Computed values

Calculations on MgZnTe2 in P3m1, #156 with PBEsol yield a Debye temperature ΘD from the average sound velocity of 194.2 K. With PBE, we obtain for rocksalt rubidium bromide a calculated bandgap of 4.19 eV. Experimentally, it has a band gap of 7.2 eV (rock salt, mostly low-temperature values). Calculations on rocksalt manganese(II) oxide in Fm-3m, #225 (double counting: following, kelvin: 600) with PBEsol+DMFT at 600 K, paramagnetic yield a paramagnetic DFT+DMFT gap of 2.9 eV, a largest persistent on-site moment along one axis in the paramagnetic DMFT solution of 4.8 μB and a largest unscreened (instantaneous) local moment along one axis within DMFT of 4.85 μB. In experiments on MnO (Fm-3m), the band gap is 4.1 eV (powder, O K-edge x-ray emission and absorption). Calculations on β-antimony tetroxide with HSE06 yield a static dielectric constant ε0 of 19.5. In experiments on SbO2 (Pna21), the static permittivity is 10.1 (at about 2 MHz). With r²SCAN, we obtain for LiSn in P2/m, #10 a ρph(300 K) along the most conductive axis of 11.29 uOhm cm, a resistivity anisotropy ρ_max/ρ_min of 2.68, a r2SCAN electron-phonon resistivity at 77 K in the Ziman approximation of 2.99 uOhm cm, a r2SCAN phonon-limited TCR at 300 K of 0.35 % per K, a Drude relaxation time at 300 K (r2SCAN) of 7.5 fs and a Drude plasma frequency calculated with r2SCAN of 6.59 eV. Calculations on Ba3SrTa2O9 in P-3m1, #164 (+2% (11-20) biaxial strain) with AM05 yield a me* of 0.64 m_0. Calculations on ThGeTeO7 in R3m, #160 (NM calculation) with r²SCAN yield a density of 3.75 g/cm³ and a cohesive energy of 5.18 eV per atom. With GFN1-xTB (tight binding), we obtain for c-boron arsenide (+1.2% (111) biaxial strain) a calculated minimum vertical band gap of 3.284 eV. Measurements on unstrained BAs (zinc blende, F-43m) find a smallest direct gap of 4.12 eV (300 K, spectroscopic ellipsometry). Calculations on cubic boron antimonide with PBEsol yield a density of 6.142 g/cm³, a nearest-neighbor distance averaged over all atoms of 2.266 Å, a lattice parameter a of 5.234 Å and a ⟨d⟩ from the Sb site to its 4 NNs of 2.266 Å. Calculations on TaIrCo2 in P4/mmm, #123 with SevenNet-l3i5 (machine-learned potential) yield a bulk elastic modulus of 239 GPa. Calculations on phosphorus pentoxide in R3c, #161 with r²SCAN yield a formation enthalpy of -2.08 eV per atom. When it is measured, the formation enthalpy is -713.2 kcal/mol (hexagonal (H form), 298 K). Calculations on BiH3 in Pm-3m, #221 with PBEsol yield a volume of 18.0 Å³ per atom. With PBE, we obtain for Mn2Co4SnSb in P4/mmm, #123 a magnetic moment per atom of 1.38 μB/atom. Measurements on Co2MnSn0.5Sb0.5 (alloy, Fm-3m) find a saturation moment per atom of 1.315 μB (5 K, SQUID). Calculations on Ti2CuAl5 in P4/mmm, #123 with r²SCAN yield a magnetic moment per atom of 0.00 μB/atom. With HSEsol, we obtain for the (0 1 0) facet of Al3InP2Sb2 in Cm, #8 (6.3 Å thick film) a calculated minimum vertical band gap of 0.936 eV. With rev-vdW-DF2, we obtain for the (01-12) facet of 2H-lead iodide a specific surface energy of 0.20 J/m2. Calculations on Mg4CuO5 in I4/mmm (+1% biaxial strain in the (001) plane) with PET-OMat-S (machine-learned potential) yield an E_strain of 1.436 meV per atom and a mean in-plane normal stress in the tension-positive convention of 2.360 GPa. With r²SCAN, we obtain for YAg4In in F-43m, #216 a magnetic moment per atom of 0.00 μB/atom. Calculations on AgH3SO5 in P1, #1 with r²SCAN yield a density of 3.03 g/cm³, a formation energy ΔEcp relative to the most competing phases of 32 meV per atom and a cohesive energy of 3.77 eV per atom. With r²SCANh, we obtain for Lu2MgTiO6 in Ibca a magnetic moment per atom of 0.00 μB/atom. With PBEsol+DMFT at 600 K with a fixed double counting, paramagnetic, we obtain for FeBe3 in P3m1 (double counting: fixed, kelvin: 600) a DMFT spectral gap in the paramagnetic state of 0.0 eV, a mass renormalisation factor within DMFT of 2.0, a Sommerfeld coefficient γ per formula unit from DMFT of 14.9 mJ/(mol K²), a largest persistent on-site moment along one axis in the paramagnetic DMFT solution of 0.9 μB and a largest unscreened (instantaneous) local moment along one axis within DMFT of 1.88 μB. Calculations on NdAlTeO6 in P312, #149 with r²SCAN+rVV10 yield a density of 5.83 g/cm³ and a formation energy ΔEcp relative to the most competing phases of -8 meV per atom. With GW (G0W0 from PBE), we obtain for cubic diamond (carbon) (biaxially strained by +1.6% in the (001) plane, cell otherwise fixed) a calculated bandgap of 5.00 eV. Experiment gives unstrained C (diamond, Fd-3m) a band gap of 5.48 eV (CVD). Calculations on Nb4C2SCl2 in R3m, #160 with r²SCAN+rVV10 yield a lowest plasma energy ħω_p over all polarisations of 0.50 eV, a solar absorptance αs (flat surface) of 43 %, a −ε1/ε2 at 633 nm of 0.22 and an optical reflectivity at a wavelength of 633 nm of 59 %. With HSE06, we obtain for YZnAsO in P4/nmm, #129 a volume of 17.3 Å³ per atom. Calculations on GaAlN2 in P4/mmm, #123 (uniaxial strain ε = +0.75% along [110]) with PW91 yield a calculated minimum vertical band gap of 2.135 eV. Calculations on ZrSiC2 in R3m, #160 with MACE-MPA-0 (machine-learned potential) yield a lowest ω_opt(Γ) (< 0 if imaginary) of 38.55 cm⁻¹. Calculations on NaSn2S in R-3m, #166 with r²SCAN+rVV10 yield a density of 4.02 g/cm³, a formation energy ΔEcp relative to the most competing phases of 57 meV per atom, a cohesive energy of 3.38 eV per atom and a DOS at EF of 0.02 per eV per atom. Calculations on Mn5Ga2Sn in Imm2, #44 with r²SCAN+rVV10 yield a maximum atomic magnetic moment μ_max of 3.72 μB, a spontaneous magnetization of 0.00 T, a modulus of the electron spin polarization P(EF) of 0.0 % and an energy gain of the FM state over the most stable alternative spin configuration of -103 meV per magnetic atom. With HSE06, we obtain for PbFCl-type bismuth oxybromide a calculated bandgap of 3.03 eV. Measurements on it find a band gap of 2.87 eV. Calculations on ZrO2 in P42/nmc (+2% uniaxial strain along [110]) with mBJ (remark: doubtful) yield a hole eff. mass (directional harmonic avg.) of 1.583 m_0. With r²SCAN+U, we obtain for Li3Ni4F18 in R3, #146 a density of 3.82 g/cm³ and a formation energy ΔEcp relative to the most competing phases of 23 meV per atom.